First-principles data

At the rVV10 level, FeN3O3Br (space group P63mc) shows a volume of 17.5 Å³ per atom.
According to DFT-PBE, K2CuIn3Se6 (space group C2/c) has a volume of 30.7 Å³ per atom. In the lab, K2CuIn3Se6 (C2/c) shows a volume of 28.88 Å³/atom (293 K, diffraction).
At the DFT-r2SCAN level, La3Cu2Zn7 (space group C2/m) shows a volume of 18.9 Å³ per atom.
According to DFT-PBEsol, Au3Al (space group Immm) has a volume of 16.5 Å³ per atom.
At the DFT-r2SCAN level, LaAu12Al6 (space group R-3m) shows a volume of 18.6 Å³ per atom.
At the DFT-r2SCAN level, BaLaMgTaO6 (space group F-43m) shows a volume of 13.0 Å³ per atom.
At the r2SCAN+rVV10 level, SbSeBr (antimony selenide bromide) (space group Pnma) shows a volume of 28.9 Å³ per atom.
According to DFT-PBEsol, LuAu2 (space group P6/mmm) (+2.4% uniaxial strain along [0001]) has a volume of 20.3 Å³ per atom.